Task: estimate the r2SCAN+rVV10 result for β-GaO(OH) (Pmn21).
Answer: theoretical direct band gap 4.17 eV
Experimentally, GaO(OH) (Pnma) has a band gap of 4.9 eV (nanostructure, UV-vis absorption).

Q: What does r2SCAN, with faces that a learned potential relaxed and DFT didn't give for PdZr2SnTe2 (P-4m2)?
A: The nanoparticle formation energy ΔEf at a size of 5 nm, using slab models relaxed only with a machine-learned interatomic potential is -0.614 eV atom⁻¹.